Simulation summary

Measurements on unstrained Ni3Si (Pm-3m) find a resistivity of 93 μΩ cm (293 K). L12 trinickel silicide ([111] axis strained uniaxially by +0.8%) was studied in PBEsol (remark: doubtful), where its electrical resistivity at 300 K equals 37 μΩ·cm.
Within PBEsol, KInSe2 (space group No. 140) (in the unit cell of TlInSe2) is found to have a softest optical mode frequency at q = 0 (negative if unstable) of 61.50 cm^-1.
Within PBE0, CsAu3Te2 (space group No. 164) is found to have a calculated band gap Eg of 3.2 eV.
LiBaBi (space group No. 194) was studied in PBEsol, where its formation enthalpy equals -0.9 eV atom⁻¹.
Within r²SCAN, RbEuCl3 (space group No. 62) is found to have a maximum local moment m_max of 6.87 Bohr magnetons, a saturation magnetization of 0.49 T and a lowest energy among non-FM spin configurations, referenced to FM of 1 meV per magnetic atom.
Within r²SCAN+rVV10, RbBeVS4 (space group I-4) is found to have a theoretical density of 2.75 g/cc, an E_compound − E_competing phases of 34 meV/atom and a cohesive energy (E_coh) of 4.30 eV atom⁻¹.
Y2MgRu2 (space group I4/mmm) was studied in r²SCAN, where its solar absorptance of a flat surface equals 45 %, its localised surface plasmon Q factor (−ε1/ε2) for 633 nm light equals 0.00, its optical reflectivity at a wavelength of 633 nm equals 51 %, its luminous transmittance in daylight (10 nm film) equals 26 %, its reflectance difference between polarizations at 633 nm equals 10 points and its middle principal plasma frequency normalised by the highest equals 0.99.
Within PBEsol, GaN: GaN with 1 C, 1 Mg and 1 H added, and 1 Ga and 1 N removed, in charge state −1, structure 73acf5 is found to have an energy relative to the starting structure of -1.64 eV.
Within r²SCAN, Th3Au (space group No. 123) is found to have a theoretical density of 12.64 g/cc, a cohesive energy (E_coh) of 5.62 eV atom⁻¹ and a density of states at the Fermi level of 0.89 per eV per atom.
Bi11Sb (space group No. 8) was studied in r²SCAN+D4, where its formation enthalpy equals 0.0 eV atom⁻¹.
Within HSE06, sodium metaphosphate (space group No. 144) is found to have a net spin moment of 0.0 Bohr magnetons per atom.
Li7NbTe2 (space group P4/nmm) was studied in r²SCAN, where its theoretical density equals 3.02 g/cc, its E_compound − E_competing phases equals 64 meV/atom, its cohesive energy (E_coh) equals 2.86 eV atom⁻¹ and its density of states at the Fermi level equals 0.16 per eV per atom.
KAlAsH (space group No. 156) was studied in r²SCAN, where its formation enthalpy equals -0.6 eV atom⁻¹.
Within phonons alone in r²SCAN, at 300 K, Zr6CoSb2 (space group P-62m) is found to have an electron MFP at 300 K of 3.4 nm.
NbOs2 (space group No. 63) was studied in r²SCAN, where its theoretical density equals 17.05 g/cc, its E_compound − E_competing phases equals 195 meV/atom, its cohesive energy (E_coh) equals 7.55 eV atom⁻¹ and its density of states at the Fermi level equals 1.07 per eV per atom.
Within rev-vdW-DF2, ScBC (space group No. 194) is found to have a net spin moment of 0.0 Bohr magnetons per atom.
When SrTeO4 (Pbcn) is measured, the volume is 15.40 Å³/atom (295 K, diffraction). strontium tellurate (space group No. 13) was studied in HSE06, where its volume equals 15 Å^3/atom.
Within PBE, CrFe5N2 (space group No. 5) is found to have a formation enthalpy of -0.1 eV atom⁻¹.
NbO2I (space group No. 62) was studied in r²SCAN+rVV10, where its theoretical density equals 5.42 g/cc, its E_compound − E_competing phases equals -20 meV/atom and its cohesive energy (E_coh) equals 5.71 eV atom⁻¹.
In experiments on TlBr (B2, Pm-3m), the density is 7.557 g/cm³. In experiments on TlBr (CsCl type, Pm-3m), the cohesive energy is 2.389 eV per atom. rock-salt TlBr (space group Fm-3m) was studied in r²SCAN+rVV10, where its theoretical density equals 6.56 g/cc and its cohesive energy (E_coh) equals 2.84 eV atom⁻¹.
Within r²SCAN+rVV10, Ca4In2N (space group I41/amd) is found to have a formation enthalpy of -0.8 eV atom⁻¹.
Within PET-OMAD-S (machine-learned potential), In2AlP2As (space group No. 119) is found to have a volume of 24 Å^3/atom.
When CuAlS2 (I-42d) is measured, the band gap is 3.49 eV (300 K, optical). copper aluminum sulfide (space group No. 164) was studied in r²SCAN+rVV10, where its calculated band gap Eg equals 0.6 eV.
B3O4F (space group No. 36) was studied in r²SCAN, where its calculated minimum direct band gap equals 7.62 eV.